Simulation summary

| formula | space group | expt. | method | mean atomic volume [A^3/atom] |
|---|---|---|---|---|
| CaRu2GaC | Cmcm, #63 | - | r2SCAN | 15.8 |
| maleevite (BaSi2B2O8) | - | volume = 11.57 Å³/atom (diffraction) | r2SCAN | 11.7 |